DFT results

When Ga6AuBr6Cl5 [P1] is calculated with r²SCAN+rVV10, the atomic volume is 29.2 Å3/atom.

When MoRa2O3F4 [Cc] is calculated with DFT (r2SCAN), the atomic volume is 16.7 Å3/atom.

When NaH6PO6 [P2_12_12_1] (pressurized to 2.5 GPa) is calculated with SevenNet-0 (machine-learned potential), the atomic volume is 9.1 Å3/atom. Experimentally, NaH6PO6 (P212121) at ambient pressure has a volume of 9.77 Å³/atom (diffraction).

We ran DFT (r2SCAN) on PuNi3 [Pm-3m] and found that its atomic volume is 13.9 Å3/atom. When PuNi3 (R-3m) is measured, the volume is 14.64 Å³/atom (diffraction).

When Pb2AsAt [R-3m] is calculated with r²SCAN+rVV10, the atomic volume is 33.4 Å3/atom.

When GaCu2Sc2 [P4/mbm] is calculated with DFT (r2SCAN), the atomic volume is 16.8 Å3/atom.

We ran DFT (r2SCAN) on GaIn2Ir [I4_1/amd] and found that its atomic volume is 30.0 Å3/atom.

When K4CeTb3S8 [R-3m] is calculated with r²SCAN+rVV10, the atomic volume is 26.2 Å3/atom.

We ran LAK on L12 InAg3 (uniaxially strained by +0.5% along [111]) (remark: doubtful: the k-mesh, or the interpolation on it, may be too coarse) and found that its atomic volume is 20.5 Å3/atom. Experiment gives unstrained InAg3 (Pm-3m) a volume of 17.79 Å³/atom (diffraction).

When CdPd5P [P4/mmm] is calculated with optB88-vdW, the atomic volume is 15.9 Å3/atom.

We ran SCAN on antifluorite Mg2Ge [Fm-3m] and found that its atomic volume is 21.5 Å3/atom.

We ran hybrid DFT (HSE06) on BAl2Sb2As [P3m1] and found that its atomic volume is 23.9 Å3/atom.

We ran r²SCAN+rVV10 on NpCuBaSe4 [P2_1/m] and found that its atomic volume is 25.3 Å3/atom.

When Ir3Co3Mo4 [P3m1] is calculated with DFT-PBEsol, the atomic volume is 13.6 Å3/atom.

We ran optB88-vdW on ordered W0.5Mo0.5Ge0.5Si1.5 [P4mm] and found that its atomic volume is 14.3 Å3/atom.

When NbWTa [Amm2] is calculated with SevenNet-0 (machine-learned potential), the atomic volume is 17.5 Å3/atom.

We ran SevenNet-l3i5 (machine-learned potential) on TiSi2O6 [C2] and found that its atomic volume is 15.5 Å3/atom.

We ran hybrid DFT (HSE06) on cadmium hafnate (CdHfO3) [R-3] (+1.6% (10-10) biaxial strain) and found that its atomic volume is 13.4 Å3/atom.

When ordered RuAl2.25In0.75 [P2/m] is calculated with PET-OMAD-S (machine-learned potential), the atomic volume is 18.1 Å3/atom.

We ran DFT (r2SCAN) on NbSiO4 [Pnma] and found that its atomic volume is 11.6 Å3/atom.

We ran r²SCAN+rVV10 on C5H9EuN2O8 [C222_1] and found that its atomic volume is 10.6 Å3/atom. Experimentally, it has a volume of 10.75 Å³/atom (296 K, diffraction).

We ran DFT (r2SCAN) on AuKBr2 [P6_3/mmc] and found that its atomic volume is 44.3 Å3/atom.

When ordered Sn0.5Si0.5O2 [P312] (-1.5% (0001) biaxial strain) is calculated with DFT (r2SCAN), the atomic volume is 19.0 Å3/atom.

When Te6O11Cl2 [Cmcm] is calculated with r²SCAN+rVV10, the atomic volume is 16.0 Å3/atom. In the lab, Te6O11Cl2 (P21/m) shows a volume of 16.12 Å³/atom (diffraction).

When AlInSr3O6 [R-3c] is calculated with DFT (r2SCAN), the atomic volume is 13.5 Å3/atom.

When Na18MnV5Cl36 [P2] is calculated with hybrid DFT (HSE06), the atomic volume is 26.4 Å3/atom.

We ran vdW-DF3-opt2 on Ga3SiAsTeSe2 [P3m1] and found that its atomic volume is 25.4 Å3/atom.

We ran DFT-PBEsol on CuPt-ordered Ga0.5Al0.5As and found that its atomic volume is 22.8 Å3/atom.

We ran DFT (r2SCAN) on Ru3La11C18 [R-3] and found that its atomic volume is 17.5 Å3/atom.

When Ti3La2O9 [C2/m] is calculated with DFT (r2SCAN), the atomic volume is 12.5 Å3/atom.

We ran DFT (r2SCAN) on Cd4AsSe2I [Fmm2] and found that its atomic volume is 31.2 Å3/atom.

We ran r²SCAN+rVV10 on Sr3Ba3Sb4As2 [P-62m] and found that its atomic volume is 37.8 Å3/atom.